Calculated properties

When rhombohedral Ni4H5 in R-3m is calculated with PBEsol, quasi-harmonic to first order, at constant pressure, with the electrons' part, if any, the heat capacity at constant pressure at 300 K by PBEsol is 144.9 J/(mol K). We ran PET-OMAD-S (machine-learned potential) on cubic Al3BP4 in P-43m and found that its mean linear thermal expansion coefficient at 300 K is 3.344 10⁻⁶/K, its mean Grüneisen parameter at 300 K is 0.529, its heat capacity at constant pressure at 300 K is 159.12 J/(mol K) and its entropy at 298.15 K is 154.88 J/(mol K). We ran PBEsol on LaI in P63/mmc and found that its lowest optical phonon at the zone centre (negative if imaginary) is 86.45 cm⁻¹, its mean linear thermal expansion coefficient at 300 K is 15.12 10⁻⁶/K, its thermal expansion coefficient across the c axis at 300 K is 13.97 10⁻⁶/K, its thermal expansion coefficient along the c axis at 300 K is 17.42 10⁻⁶/K, its mean Grüneisen parameter at 300 K is 1.779 and its heat capacity at constant pressure at 300 K is 50.94 J/(mol K). We ran r²SCAN, harmonic on triclinic Ni9Zn3Na4O16 in P-1 and found that its ratio of the lowest phonon gap's upper edge to its lower (1 if there is no gap) by r2SCAN is 1, its zero-point energy by r2SCAN is 61.4 meV per atom and its vibrational entropy at 298 K by r2SCAN is 602 J/(mol K). We ran a learned potential, quasi-harmonic to first order, at constant pressure, on a structure that the potential relaxed and DFT didn't on orthorhombic In2Hg2PdCa in Pmma and found that its heat capacity at constant pressure at 300 K by a learned potential is 151.8 J/(mol K). We ran PBEsol, quasi-harmonic to first order, at constant pressure, with the electrons' part, if any on tetragonal Co2SmB2 in I4/mmm and found that its heat capacity at constant pressure at 300 K by PBEsol is 99.0 J/(mol K). When rock-salt zirconium carbide (ZrC) (at 8 GPa) is calculated with PET-OMAD-S (machine-learned potential), the mean linear thermal expansion coefficient at 300 K is 5.852 10⁻⁶/K, the mean Grüneisen parameter at 300 K is 1.655, the heat capacity at constant pressure at 300 K is 37.48 J/(mol K) and the entropy at 298.15 K is 32.80 J/(mol K). As measured, ZrC (B1, Fm-3m) at ambient pressure has a heat capacity of 37.8 J/(mol K). As measured, ZrC (cubic, Fm-3m) at ambient pressure has a standard entropy of 33.3 J/(mol K) (298 K). As measured, ZrC (face-centred cubic, Fm-3m) at ambient pressure has a linear thermal expansion coefficient of 6.7 10⁻⁶/K (293 to 873 K). When hexagonal BeLiSb in P6_3mc is calculated with a learned potential, harmonic, at constant volume, on a structure that the potential relaxed and DFT didn't, the harmonic heat capacity at 298 K by a learned potential is 63.3 J/(mol K). When AlB2-type NbB2 in P6/mmm is calculated with PET-OMAD-S (machine-learned potential), the lowest optical phonon at the zone centre (negative if imaginary) is 402.5 cm⁻¹, the mean linear thermal expansion coefficient at 300 K is 8.291 10⁻⁶/K, the thermal expansion coefficient across the c axis at 300 K is -4.109 10⁻⁶/K, the thermal expansion coefficient along the c axis at 300 K is 33.09 10⁻⁶/K, the mean Grüneisen parameter at 300 K is 2.056 and the heat capacity at constant pressure at 300 K is 50.70 J/(mol K). Experiment gives it a linear thermal expansion coefficient of 8 10⁻⁶/K (300 to 1300 K), a linear thermal expansion coefficient of 5.51 10⁻⁶/K (polycrystal, in the basal plane, 298 to 1023 K, high-temperature X-ray diffraction), a linear thermal expansion coefficient of 8.4 10⁻⁶/K (along c) and a heat capacity of 11.445 cal/(mol K) (298 K). We ran PBEsol, quasi-harmonic to first order, at constant pressure on tetragonal RhSmP in I4_1md and found that its heat capacity at constant pressure at 300 K by PBEsol is 71.7 J/(mol K). We ran PET-OMAD-S (machine-learned potential) on TlSe-type thallium indium ditelluride (TlInTe2) in I4/mcm and found that its entropy at 298.15 K is 216.56 J/(mol K). When C15 MgZn2 in Fd-3m is calculated with PBEsol, harmonic, at constant volume, the harmonic heat capacity at 298 K by PBEsol is 71.1 J/(mol K). Experiment gives MgZn2 (P63/mmc) a heat capacity of 75 J/(mol K) (290 to 373 K).